DFT results

Br2CdCl3 in P1, triclinic / DFT-HSE06 / computed Eg: 2.34 eV
Sr2GaP2O8F2 in P21/c / AM05 / computed Eg: 0.00 eV
BaCu2S3SeSn in P1, triclinic / DFT-HSE06 / computed Eg: 1.97 eV; vs measured: BaCu2S3SeSn (P31): band gap = 1.8 eV
C6H14O5 in C2, monoclinic, pressure: 3 GPa / DFT-r2SCAN / computed Eg: 6.54 eV
lanthanum diselenide in Immm, orthorhombic, (010)-plane biaxial strain: +0.75% / DFT-HSE06 / computed Eg: 1.87 eV; vs measured: LaSe2 (P21/c): band gap = 1.06 eV (film, optical transmission)
dialuminum trisulfide in Imm2, orthorhombic / DSH / computed Eg: 3.73 eV; vs measured: Al2S3 (P61): band gap = 4.1 eV
HfZrS4 in P-3m1 / MN12-SX / computed Eg: 1.85 eV
Cr2K2S6U in C2/m, monoclinic / DFT-HSE06 / computed Eg: 1.85 eV
Cu2VO5 in Pnnm / DFT-HSE06 / computed Eg: 1.96 eV
AuGaS2 in I-42m, tetragonal / DFT-r2SCAN / computed Eg: 2.12 eV
Cd4S4SeZn in R3m, rhombohedral, (0001)-plane biaxial strain: +3.6% / HISS+SOC / computed Eg: 2.27 eV
CsNaZrSe3 in Cmcm / DFT-HSE06 / computed Eg: 2.24 eV
BaBeHSb in P3m1, trigonal / DFT-PBEsol / computed Eg: 1.36 eV
PdO2 in R-3m / DFT-HSE06 / computed Eg: 2.73 eV
Rb4AgPu3O12 in Im-3m / DFT-r2SCAN / computed Eg: 0.62 eV
In5O12Y3 in Ia-3d, cubic / GW (G0W0@r²SCAN) / computed Eg: 3.90 eV
F9KV3 in Amm2, orthorhombic / DFT-HSE06 / computed Eg: 0.00 eV
AgCrF4 in Pmna, orthorhombic / r²SCAN+U / computed Eg: 2.73 eV
Ag2SiS3 in Cc, at 2 GPa / DFT-PBEsol / computed Eg: 1.36 eV
GeTeCl2 in P21/m / r²SCAN+rVV10 / computed Eg: 0.00 eV
HfSi2Ta2Zr in Cm, monoclinic / optB88-vdW / computed Eg: 0.00 eV
Gd4N2Se3 in C2/m, monoclinic / DFT-HSE06 / computed Eg: 2.18 eV
Sc2CI2 in P-3m1 / HSE06+D3(BJ) / computed Eg: 0.56 eV
tetragonal trizinc diphosphide / evGW0@r²SCAN / computed Eg: 1.06 eV; vs measured: band gap = 1.51 eV (300 K)
Rb2RuCl5Br in I4mm, (100) surface, 3.5 Å film / DFT-HSE06 / computed Eg: 1.88 eV
GeRh2SiZn4 in P-6m2, hexagonal / DFT-HSE06 / computed Eg: 0.00 eV
TiIr2Ga2 in Pmmn / DFT-r2SCAN / computed Eg: 0.00 eV
CsAu3S2 in P-3m1 / MS2 / computed Eg: 2.32 eV
AuCa3Pt2 in P4/mmm, tetragonal / LDA+SOC / computed Eg: 0.00 eV
tantalum(V) chloride in C2/m, monoclinic / vdW-DF-cx / computed Eg: 2.75 eV
HgC10N2H8Br2 in Cmmm, orthorhombic / DFT-HSE06 / computed Eg: 2.61 eV
Co13Ni16 in I-43m / DFT-r2SCAN / computed Eg: 0.00 eV